Xe has no positive electron affinity: its atomic anion is unbound.

The electron affinity of the Cs atom is 0.47 eV.

The electron affinity of the Ba atom is 0.14 eV.

In the gas phase, La has an electron affinity of 0.56 eV as a free atom.

For Ce, the electron affinity is 0.60 eV.

The electron affinity of Pr is 0.11 eV.

The electron affinity of Nd is 0.097 eV.

In the gas phase, Eu has an electron affinity of 0.12 eV as a free atom.

The element Gd has an electron affinity of 0.21 eV.

In the gas phase, Tb has an electron affinity of 0.13 eV as a free atom.